r2SCAN gives BiPd2Zr (P4/mmm, tetragonal) a wavelength of the dip in reflectivity of 520 nm and a reflectance at the local minimum of the reflection spectrum of 48 %.
HSE06 gives GaNiLa2O6 (P21/c, monoclinic) a theoretical electronic band gap of 1.6 eV.
r2SCAN gives MgCa6Ba (R-3m, rhombohedral) an energy above the hull (EAH) of 73 meV/atom, a cohesion energy of 1.98 eV per atom and a density of 1.97 g/cc.
r2SCAN predicts that Zr2TiGa2 (P4/mbm) has a principal EFG component V_zz at the Zr site of 2.95 ×10²¹ V/m², a η_Q(Zr) of 0.72, a magnitude of the Zr quadrupole coupling constant of 12.5 MHz, a highest NQR transition frequency for Zr of 3.48 MHz, a principal EFG component V_zz at the Ti site of 2.14 ×10²¹ V/m² and a η_Q(Ti) of 0.00.
r2SCAN gives Ag3RuO3F3 (R3) an average Bader volume of Ag of 17.4 Å^3, an average Bader volume of Ru of 9.7 Å^3, an average Bader volume of O of 11.8 Å^3 and an average Bader volume of F of 12.0 Å^3.
HSE06+BSE gives Rb2HfFBr5 (I4mm) an E_b^exc of the direct-exciton ground state of 1.295 eV, an energy of the lowest optically active exciton of 3.376 eV and a BSE refractive index at 589 nm of 1.967.
r2SCAN+rVV10 predicts that a-Al2O3-ZrO2-TiO2 (molar ratio 38.9:54.2:6.9) (remark: a learned potential made the glass; this method failed its lab check; its conductivities tend to be low) has a harmonic (Allen-Feldman) thermal conductivity at 100 K of 0.481 W m⁻¹ K⁻¹, a harmonic (Allen-Feldman) thermal conductivity at 150 K of 0.719 W m⁻¹ K⁻¹, a harmonic (Allen-Feldman) thermal conductivity at 200 K of 0.900 W m⁻¹ K⁻¹, a harmonic (Allen-Feldman) thermal conductivity at 250 K of 1.03 W m⁻¹ K⁻¹, a harmonic (Allen-Feldman) thermal conductivity at 400 K of 1.25 W m⁻¹ K⁻¹ and a harmonic (Allen-Feldman) thermal conductivity at 500 K of 1.33 W m⁻¹ K⁻¹.
r2SCAN predicts that Cs2RbIrO4 (I-4m2) has an effective hole mass parallel to the ab plane of 25 m_e and a hole eff. mass (c direction) of 17 m_e.
r2SCAN+U predicts that MnTcO4Br (C2/m) has an electron effective mass m* parallel to the reciprocal axis a* of 6.1 m_e, an electron mass parallel to the b-axis of 9.4 m_e and an electron m* (∥ c) of 13 m_e.
r2SCAN predicts that AlZn2Sc (Ama2, orthorhombic) has an atomic volume of 16 Å^3/atom.
r2SCAN predicts that β-LiAsSe2(010) surface has a surface energy per unit area of 0.2 J m⁻².
r2SCAN+rVV10 predicts that MgBa2S2Cl2 (I4/mmm, tetragonal) has an electron effective mass for density of states calculations of 0.87 m_e, an effective DOS N_c (T = 300 K) of 2e+19 cm^-3, an energy separation between the two lowest conduction bands of 0.00 eV, a hole effective mass m_h* of 0.93 m_e, a hole DOS mass m_dh of 2.1 m_e and an effective density of states in the valence band at 300 K of 7.8e+19 cm^-3.
r2SCAN+rVV10 predicts that ordered Cs0.5Rb0.5CdBr0.5Cl2.5(110) surface (Pmc21, orthorhombic) has a surface energy per unit area of 0.4 J m⁻².
r2SCAN gives Ru3Sr2O10(10-2) surface (P1, triclinic) (remark: may be polar) a surface energy per unit area of 0.6 J m⁻².
r2SCAN+rVV10 gives Pu2PaRb3Se6 (C2/m, monoclinic) a magnitude of the spin contribution to the protactinium magnetic moment in the presence of SOC of 1.01 μ_B, a magnitude of the spin contribution to the plutonium magnetic moment in the presence of SOC of 4.92 μ_B and a total spin magnetic moment with spin-orbit coupling of 11.63 μB per formula unit.
PBEsol predicts that ordered Ba0.25Sr0.25Ca0.5O2 (C2/m, monoclinic) has a frequency of the highest optical mode at Γ in the computed cell of 949.9 cm⁻¹.
r2SCAN predicts that HgCu2Ba4Tl2O10 (I4/mmm, tetragonal) has a bulk modulus B of 76 GPa.
r2SCAN gives IrLi (P-6m2, hexagonal) an average Bader charge of Li of 0.85 e and an average Bader charge of Ir of -0.85 e.
r2SCAN+U gives FeBiSr2O6 (P21/c, monoclinic) (absolute temperature 300 K) a phonon frequency below which 50% of the heat is carried for a grain size of 100 nm of 64 cm⁻¹ and a phonon frequency below which 90% of the heat is carried for a grain size of 100 nm of 276 cm⁻¹.
r2SCAN predicts that ordered ZrAs0.2P0.8 (Immm, orthorhombic) has an energy width ΔE of the hyperbolic window of 0.00 eV and an average interband ε₂ between 800 and 2500 nm of 18.
r2SCAN gives RuTbB2 (Pnma, orthorhombic) an atomic volume of 12 Å^3/atom.
r2SCAN with HSE06's shift predicts that a-Sb53Se33Ge14 (remark: a learned potential made the glass) has a refractive index n at λ = 1550 nm of 4.739.
r2SCAN gives RuWB4 (P-6m2, hexagonal) a wavelength of the dip in reflectivity of 570 nm and a reflectance at the local minimum of the reflection spectrum of 40 %.
r2SCAN+rVV10 predicts that a-TiO2-SiO2-Ta2O5 (molar ratio 49.7:37.3:13) (remark: a learned potential made the glass; this method failed its lab check; its conductivities tend to be low) has a harmonic (Allen-Feldman) thermal conductivity at 600 K of 0.941 W m⁻¹ K⁻¹.
r2SCAN predicts that Sc3Gd5O12 (P21/c, monoclinic) has an atomic volume of 13 Å^3/atom.
PBE0 predicts that layered perovskite distrontium ruthenate (I4/mmm, tetragonal) has a θ_Debye of 504 K. As measured, it has a Debye temperature of 410 K (calorimetric, T^3 term of the specific heat).
MACE-MPA-0 (machine-learned potential) predicts that Hf2ZrPbSe8 (P3m1) (remark: doubtful: it includes the strain energy of another functional's geometry) has a formation energy of -1.0 eV per atom.
r2SCAN gives PdY3 (Pnma, orthorhombic) a vibrational free energy at 50 K of 19 meV/atom, a vibrational free energy at 100 K of 12 meV/atom, a vibrational free energy at 200 K of -15 meV/atom, a vibrational free energy at 298 K of -54 meV/atom, a vibrational free energy at 600 K of -219 meV/atom and a vibrational free energy at 1000 K of -498 meV/atom.
r2SCAN predicts that BiRbO2 (C2/c, monoclinic) has an average electron effective mass of 0.79 m_e.
HSE06 gives BiAuCsRb (Ama2, orthorhombic) a theoretical electronic band gap of 1.3 eV.
r2SCAN gives wurtzite-stannite MgCu2SiSe4 an energy above the hull (EAH) of 14 meV/atom, a cohesion energy of 3.68 eV per atom and a density of 4.68 g/cc. Experiment gives MgCu2SiSe4 (Pmn21) a density of 4.676 g/cm³ (orthorhombic, single crystal, calculated from X-ray cell).
HSE06 + SOC gives BiPdLa (F-43m, cubic) an equilibrium electron-hole pair density of the undoped crystal at 300 K of 2.4e+17 cm^-3, an equilibrium electron-hole pair density of the undoped crystal at 600 K of 5.8e+18 cm^-3 and an equilibrium electron-hole pair density of the undoped crystal at 900 K of 2.1e+19 cm^-3.